SevenNet-l3i5+D3(BJ) (machine-learned potential) gives ordered BiSeBr₀.₅Cl₀.₅ [Pm] an atomic volume of 29.9 Å³/atom.
DFT (PBEsol) gives NbV₄Zr [F-43m] (-1% [111] uniaxial strain) an atomic volume of 15.3 Å³/atom.
r2SCAN meta-GGA gives S₈Ti₄V [C2/m] an atomic volume of 18.2 Å³/atom.
r2SCAN meta-GGA predicts that IrRh [R-3m] has an atomic volume of 14.0 Å³/atom.
Experiment gives NbC (Fm-3m) a volume of 11.16 Å³/atom (diffraction). AM05 gives B1 columbium carbide an atomic volume of 11.0 Å³/atom.
r2SCAN meta-GGA predicts that Y3N [P-3m1] has an atomic volume of 23.6 Å³/atom.
As measured, unstrained SbSeI (Pnma) has a volume of 31.15 Å³/atom (diffraction). PET-MAD-S 1.6+D3(BJ) (machine-learned potential) gives SbSeI (antimony selenide iodide) [Pnma] ((001) plane strained biaxially by +0.75%) an atomic volume of 32.2 Å³/atom.
r²SCAN+SOC gives AuNb₇ [P4/mmm] (at 8 GPa) an atomic volume of 17.2 Å³/atom.
r2SCAN meta-GGA predicts that ordered Mg₀.₂₅Zn₀.₇₅S [P-43m] ((001) plane strained biaxially by -4.5%) has an atomic volume of 19.5 Å³/atom.
r2SCAN meta-GGA gives CaSi3F [P-3m1] an atomic volume of 18.9 Å³/atom.
r2SCAN meta-GGA gives Hf₈Ir₃Ni [C222] an atomic volume of 19.4 Å³/atom.
r2SCAN meta-GGA predicts that InAl4P4As [R3m] (-2% uniaxial strain along [1-100]) has an atomic volume of 21.8 Å³/atom.
r2SCAN meta-GGA predicts that B₄MoTi [Immm] has an atomic volume of 8.6 Å³/atom.
Measurements on RbCaH3 (Pm-3m) find a volume of 18.80 Å³/atom (diffraction). HSE06 hybrid DFT gives RbCaH₃ (rubidium calcium hydride) [Pm-3m] an atomic volume of 18.6 Å³/atom.
r2SCAN meta-GGA predicts that CuNi₆Zn₃ [P2₁/m] has an atomic volume of 11.2 Å³/atom.
vdW-DF-cx predicts that Ag₃Al [Cmmm] has an atomic volume of 16.4 Å³/atom.